Simulation summary

a-B10Cr27Fe63 by r²SCAN (remark: a learned potential made the glass) -> mass density 7.167 g cm⁻³, mean number of nearest neighbours 12.42, average bond distance 2.559 Å, formation energy 0.223 eV per atom
RuAsTe (space group P2_1, no. 4) by r²SCAN -> NN Ru–As separation 2.43 Å, NN Ru–Te separation 2.57 Å
NiRhS4 (space group P21/c) by r²SCAN -> ω_p 1.86 eV, rms electron group velocity at E_F 2.12 ×10⁵ m/s, ρ·λ 32.9 ×10⁻¹⁶ Ω m², smallest intraband plasma frequency 1.60 eV, maximum Drude plasma frequency 2.02 eV, resistivity scaling figure of merit ρλ for the best axis 28.4 ×10⁻¹⁶ Ω m²
La4NiGe (space group C2/c) by r²SCAN -> occupation n_4s per Ge atom 1.4, mean energy of the filled germanium 4s states measured from the Fermi level -8.00 eV, occupation n_4p per Ge atom 2.9, mean energy of the filled germanium 4p states measured from the Fermi level -1.85 eV
Fe2Pt2Ni5 (space group C2/m, no. 12) by MACE-MPA-0 (machine-learned potential) -> mean atomic volume 12.4 A^3/atom
film of Li (110) on VB2 (10-11) by r2SCAN+rVV10 -> work of interfacial separation 2.35 J m⁻², minimum interfacial distance 2.21 Å, junction contact potential -1.40 eV
elemental tantalum (space group Im-3m, no. 229), -0.5% biaxial strain in the (111) plane by LDA -> product of resistivity and electron mean free path in the ab plane 4.161 10⁻¹⁶ Ω m², (ρλ)_c 4.120 10⁻¹⁶ Ω m², total energy per atom referenced to zero strain 0.613 meV per atom, average in-plane stress (tensile positive) -1.399 GPa
barium nickel tantalate (0001) surface (space group P-3m1, no. 164), outermost layer half a plane of Ni, subsurface Ba by r2SCAN+U -> surface energy γ 1.11 J m⁻²
SnGe2Se2Te (space group P3m1, no. 156), gallium incorporated on the germanium sublattice (GaGe) (site 2 of 4), 1 in 12 by r²SCAN -> energy of substitution -0.15 eV
Sc3InN4 (space group I4/mmm, no. 139) by r²SCAN -> lowest ω_opt(Γ) (< 0 if imaginary) 175.4 cm^-1, lattice thermal conductivity (κ_xx + κ_yy + κ_zz)/3 at 300 K 18.25 W m-1 K-1, in-plane (⊥ c) lattice thermal conductivity at 300 K 19.14 W m-1 K-1, lattice thermal conductivity in the c direction at 300 K 16.47 W m-1 K-1, average lattice thermal conductivity of the isotopically pure crystal at 300 K 18.27 W m-1 K-1
FePt2Ni (space group P4/mmm), -0.75% uniaxial strain along [001] by HSE06 -> lowest ω_opt(Γ) (< 0 if imaginary) 105.2 cm^-1
C20H24BrNO3 (space group P1, no. 1) by r2SCAN+rVV10 -> electron DOS effective mass 5.2 mₑ, N_c at 300 K 3e+20 per cm³, energy offset of the second conduction band from the first 0.32 eV, m_h* 5.2 mₑ, hole density-of-states effective mass 8.4 mₑ, VB effective density of states at 300 K 6.1e+20 per cm³
GaAl2As3 (space group P31m, no. 157) by TPSS -> CBM effective mass 0.11 mₑ
Li4SnRuO6 (space group C2, no. 5) by r²SCAN -> on-site magnetic moment m_Ru 1.15 μB
La4Ir2Zn (space group Cm, no. 8) by r²SCAN -> bulk modulus B_0 48 GPa
LiBrF6 (space group R-3m, no. 166) by r²SCAN (remark: doubtful: two programs disagree under PBEsol) -> CBM effective mass 2.26 mₑ
FeNiAg2 (space group P4mm, no. 99), on the lattice of FeNiCu2 by PBEsol -> magnetic moment per atom 0.70 Bohr magnetons per atom
V6CrAl (space group Pm-3, no. 200) by r²SCAN -> fractional change in magnetic moment per fractional change in volume 5.02, bulk modulus 167 GPa
Eu2ZnH6 (space group P-3m1, no. 164) by MACE-MPA-0 (machine-learned potential) -> ΔE_f -0.45 eV per atom
melt-quenched amorphous Hf0.63Ti0.27Ta0.1O2.05 by r2SCAN+rVV10 (remark: a learned potential made the glass; this method failed its lab check; its conductivities tend to be low) -> Allen-Feldman thermal conductivity at 300 K 0.850 W m-1 K-1, coefficient of thermal diffusivity at 300 K 0.333 mm²/s
ZrSiO4 (space group I41/amd) by r2SCAN shifted to the HSE06 gap -> n(E ⊥ c) at 589 nm 1.89, real part of the refractive index for E ∥ c at 589 nm 1.95; vs observed: refractive index 1.923 (zircon, at 589 nm, in the basal plane, approximate value), refractive index 1.968 (zircon, at 589 nm, along c, approximate value)
CrMnNi4Sn2 (space group R-3m, no. 166) by r²SCAN -> magnetic moment per atom 1.06 Bohr magnetons per atom
Cs6AgBr5 (space group C2/m, no. 12) by r2SCAN with spin–orbit coupling -> energy separation of the spin-split valence bands 0.00 meV, coefficient α of the SOC-induced valence-band spin splitting 0.00 eV Å, SOC-induced conduction-band spin splitting 0.00 meV, spin-splitting coefficient α_CB 0.00 eV Å
C9H7N5 (space group P-1, no. 2) by r2SCAN+rVV10 -> convex hull distance ΔE_hull 303 meV per atom, cohesive energy per atom 5.10 eV per atom, ρ 1.49 g cm⁻³
As2O5 (space group C2/c) by evGW0 -> computed energy band gap 5.08 eV
titanium(IV) oxide-II by r²SCAN -> mean atomic volume 10.3 A^3/atom; vs observed: TiO2 (P42/mnm): volume 10.40 Å³/atom (diffraction)
PbFI, 2D sheet, +1% uniaxial strain in its plane, at right angles to a shortest lattice vector by N12-SX -> computed energy band gap 3.24 eV
EuIn2As2 (space group P6_3/mmc, no. 194) by PBE0 -> computed energy band gap 0.34 eV; vs observed: EuIn2As2 (P63/mmc): band gap 0.1 eV (doped, infrared interband onset)
TiMnGaC (space group P-3m1, no. 164) by r²SCAN -> elastic constant C11 303 GPa, elastic constant C12 70.9 GPa, elastic constant C13 78.0 GPa, elastic constant C33 289 GPa, elastic constant C44 115 GPa, elastic constant C14 -7.6 GPa
Y5GeP4 (space group I4/m, no. 87) by r²SCAN (remark: metallic, and in good metals electrons carry most of the heat) -> bulk-to-shear modulus ratio 1.70, v_l 5.76 km/s, transverse acoustic velocity 3.30 km/s, average sound velocity 3.67 km/s, θ_D 382 K, κ_min 0.84 W m-1 K-1
arsenic(V) fluoride (space group P6_3/mmc, no. 194) by diffusion Monte Carlo on cohesion (with LDA's fixed nodes, against r2SCAN) -> DMC correction to E_coh 0.02 eV per atom
AgPS (space group Pnma, no. 62), +2.4% biaxial strain in the (001) plane, other dimensions held by r²SCAN -> total energy per atom referenced to zero strain 9.244 meV per atom, average in-plane stress (tensile positive) 2.776 GPa